Calculated properties

crystal	space group	system	functional	result	experiment
Hg2Mo2As3PSe4	Pm	-	r²SCAN+rVV10	ρ 7.06 g/cm3; energy relative to the most stable decomposition products 58 meV per atom; cohesive energy (E_coh) 3.43 eV/atom	-
Pd5ZnSe	P4/mmm	holes	HSE06 + spin-orbit coupling	highest power factor normalised by the relaxation time at room temperature 3.3 ×10¹⁰ W/(m K² s); highest power factor normalised by the relaxation time at 600 K 13 ×10¹⁰ W/(m K² s); highest power factor normalised by the relaxation time at 900 K 28 ×10¹⁰ W/(m K² s)	-
RhY6Zn5	Cmmm	-	DFT-r2SCAN	calculated band gap Eg 0.00 eV	-
monoclinic lithium carbonate	-	-	PBE+D3	calculated direct band gap 5.24 eV	optical gap = 7.5 eV (roughly, between 7.1 and 7.6 eV by the onset's assumed shape, at 295 K, by reflection electron energy loss spectroscopy)
BaCeO3	Imma	-	DFT-r2SCAN	hole effective mass along the a axis 1.2 m_0; c-axis hole effective mass 1.7 m_0; m*h,b 2.7 m_0	-
Ge3Si7Sn4	P1	neutral vacant germanium site (next to 3 Si and 1 Sn), 28 atoms/cell	WC	calculated ε(lowest unoccupied) − ε(highest occupied) 0.000 eV	-
GdGe2Pd2	I4/mmm	-	DFT-r2SCAN	lightness in the CIE L*a*b* color space 74; CIELAB a* 3; b* 10; CIELAB chroma C* 10	-
fluorite-type In2Pt	-	-	PBEsol + spin-orbit coupling	plasma frequency ωp 7.5 eV; rms Fermi velocity 1.09 ×10⁶ m/s; ħω_ln 10 meV; λ-weighted rms phonon frequency √⟨ω²⟩ 13 meV; λ⟨ω²⟩ 53 meV²; phonon energy ħω where cumulative λ(ω) reaches λ/2 12 meV	-